Simulation summary

| Formula | Space group | System | Method | Sommerfeld parameter γ [mJ/(mol K²)] | experimental value |
|---|---|---|---|---|---|
| monoclinic TaMoN | Cm, no. 8 | - | PBEsol+DMFT | 5.205 | - |
| RuIrO4 | Cmmm | +3% uniaxial strain along [010] | PBEsol+DMFT | 12.720 | - |
| monoclinic Rh2CoSe6(110) slab | C2/m, no. 12 | 3.6 Å thick film | PBEsol+DMFT | 16.218 | - |
| cubic PdCu2 | Fd-3m, no. 227 | - | PBEsol+DMFT | 2.175 | - |
| Co4Rh | I4/m | +2% biaxial strain in the (001) plane, other dimensions held | PBEsol+DMFT | 83.80 | - |
| SrMnIrP2 | I-4m2 | - | PBEsol+DMFT | 9.315 | - |
| TiCoPtAl | F222 | - | PBEsol+DMFT | 5.368 | - |
| tetragonal VMn2Si | P4/mmm, no. 123 | (001) biaxial strain, ε = +3% | PBEsol+DMFT | 13.964 | - |
| C54 TiGe2 | Fddd | +1% biaxial strain in the (001) plane, other dimensions held | PBEsol+DMFT | 2.832 | - |
| monoclinic Ta2MoCO2 | Pm, no. 6 | using the Ta2MoCN2 cell parameters | PBEsol+DMFT | 14.076 | - |
| orthorhombic Ni8Al2P | Immm, no. 71 | - | PBEsol+DMFT | 20.77 | - |
| monoclinic Ti4Mo3 | Cm, no. 8 | P = 5 GPa | PBEsol+DMFT | 23.443 | - |
| MnNiSeS | Pmm2 | +2% uniaxial strain along [010], other dimensions held | PBEsol+DMFT | 13.944 | - |
| orthorhombic ZrCoCu2 | Fmmm, no. 69 | - | PBEsol+DMFT | 3.852 | - |
| monoclinic CuHgCo2S4 | P2/m, no. 10 | - | PBEsol+DMFT | 12.024 | - |
| cubic ZrTiCo2 | Fm-3m, no. 225 | (111) biaxial strain, ε = -0.8% | PBEsol+DMFT | 20.816 | - |
| TaNbVN3 | P-6 | - | PBEsol+DMFT | 2.988 | - |
| tetragonal Y5CoPd4 | P4/mmm, no. 123 | using the Y5CoAg4 cell parameters | PBEsol+DMFT | 28.05 | - |
| trigonal Zr2Ni4GaSb | P-3m1, no. 164 | - | PBEsol+DMFT | 12.208 | - |
| YCuO3 | Pm-3m | on the lattice of LaCuO3 | PBEsol+DMFT | 3.360 | - |
| CoPt2Cu3 | Pmmm | - | PBEsol+DMFT | 45.540 | - |
| monoclinic Zr3VN | C2/m, no. 12 | - | PBEsol+DMFT | 12.705 | - |
| orthorhombic Rb2PdPtO4 | Amm2, no. 38 | - | PBEsol+DMFT | 30.624 | - |
| orthorhombic HfVNi2Ge2 | Pmm2, no. 25 | m/n superlattice, m = 2, n = 2 | PBEsol+DMFT | 16.944 | - |
| hexagonal NbCoSi | P-62m, no. 189 | - | PBEsol+DMFT | 6.852 | - |
| TiIrPtCo | Pmmm | - | PBEsol+DMFT | 8.156 | - |
| Cr3N | P6322 | - | PBEsol+DMFT | 12.864 | - |
| hexagonal SrRuO3 | P63/mmc, no. 194 | - | PBEsol+DMFT | 22.980 | SrRuO3 (Pnma): Sommerfeld coefficient 30 mJ/(mol K²) (from 1 to 7 K, by relaxation calorimetry, on a polycrystal) |
| LaTiNi2 | Amm2 | - | PBEsol+DMFT | 13.496 | - |
| monoclinic PtCoSn | C2/m, no. 12 | - | PBEsol+DMFT | 15.237 | - |
| orthorhombic Ni3Au3Ga2 | Pmmm, no. 47 | - | PBEsol+DMFT | 10.696 | - |
| orthorhombic CoPdNi4 | Cmmm, no. 65 | - | PBEsol+DMFT | 161.34 | - |